Simulation summary

Within r2SCAN, LiZn2F5 (space group Cmcm) is found to have an occupation n_3d per Zn atom of 10, a centroid of the occupied Zn 3d PDOS (E_VBM = 0) of -2.96 eV, an occupation n_2p per F atom of 5.8 and a centroid of the occupied F 2p PDOS (E_VBM = 0) of -2.68 eV.
orthorhombic BaZn2Si2O7 (space group Cmcm, No. 63) was studied in r2SCAN, where its average Bader volume of Ba equals 26.4 Å³, its average Bader volume of Zn equals 10.5 Å³, its average Bader volume of Si equals 2.9 Å³ and its average Bader volume of O equals 16.5 Å³.
A vacant oxygen site in monoclinic Na3Cd2AsO6 (space group C2/m, No. 12) (Wyckoff site 4i, x = 0.29, y = 0, z = 0.7) was studied in r2SCAN with HSE06 band edges (remark: further charges may be stable), where its number of unpaired electrons (q = +2) equals 0.00, its number of unpaired electrons (q = +1) equals 1 and its number of unpaired electrons (q = 0) equals 0.00.
Within r2SCAN, tetragonal TaCrIr6 (space group P4/mmm, No. 123) is found to have a R(589 nm) of 57.87 %, an optical extinction coefficient at a wavelength of 589 nm of 3.465, an optical constant n at 193 nm of 1.079 and an optical extinction coefficient at a wavelength of 193 nm of 2.397.
Within PBEsol, Sc4HfTiIr6 (space group C2/m) (+1% biaxial strain in the (100) plane) is found to have a lowest optical-branch frequency at the BZ center (negative for an imaginary mode) of 58.12 cm-1.
monoclinic CsCeCl5 (space group C2/c, No. 15) was studied in r2SCAN+rVV10, where its average Bader charge of Cs equals 0.89 e, its average Bader charge of Ce equals 2.19 e and its average Bader charge of Cl equals -0.62 e.
Within r2SCAN, Y3CuPbS7 (space group P63) is found to have a lowest optical-branch frequency at the BZ center (negative for an imaginary mode) of 41.93 cm-1.
tetragonal BaNdAlO4 (space group I4mm, No. 107) was studied in r2SCAN, where its shear modulus of elasticity equals 79 GPa and its Young's modulus E equals 201 GPa.
Within r2SCAN, YNbO4 (space group P2/c) is found to have a frequency of the highest phonon mode of 848 cm-1, a highest LO phonon frequency at Γ of 842 cm-1, an average phonon frequency of 370 cm-1, a Debye temperature from the mean lattice vibrational frequency of 710 K, a widest phononic band gap of 0 cm-1 and a phonon zero-point energy E_ZP of 68.8 meV/atom.
orthorhombic MgSnAsP (space group I212121, No. 24) was studied in r2SCAN and r2SCAN+rVV10, where its largest component of the Pockels tensor equals 3.68 pm/V, its largest product of the cubed refractive index and the Pockels coefficient equals 96.3 pm/V and its maximum electro-optic figure of merit n³r/ε (ε along the field) equals 8.56 pm/V.
rhombohedral RbGeBr3 (space group R3m, No. 160) was studied in r2SCAN+rVV10 shifted to the HSE06 gap, where its n_o(589 nm) equals 2.65 and its refractive index along the c axis at 589 nm equals 2.62.
tetragonal Ba2GaO3Cl (space group P4/nmm, No. 129) was studied in GW (G₀W₀@PBEsol), where its calculated E_g equals 3.26 eV.
Within r2SCAN, orthorhombic NaEuAsS4 (1 1 0) (space group Ama2, No. 40) (outermost layer S, subsurface S and S) is found to have an E_surf of 0.33 J m-2.
Within r2SCAN, CdGa4P4S (space group Cm) is found to have a length of lattice vector a of 6.731 Å, a lattice constant b of 3.886 Å and a cell length c of 16.30 Å.
Within HSE06, Cu2Nb8O21 (space group C2/m) is found to have a calculated smallest direct gap of 2.14 eV and a calculated E_gap with SO coupling of 2.09 eV. Measurements on Cu2Nb8O21 (C2/m) find a band gap of 1.65 eV (powder, UV-vis diffuse reflectance).
Within r2SCAN, AlSi3N5 (space group P21/m) is found to have a calculated E_g of 3.18 eV.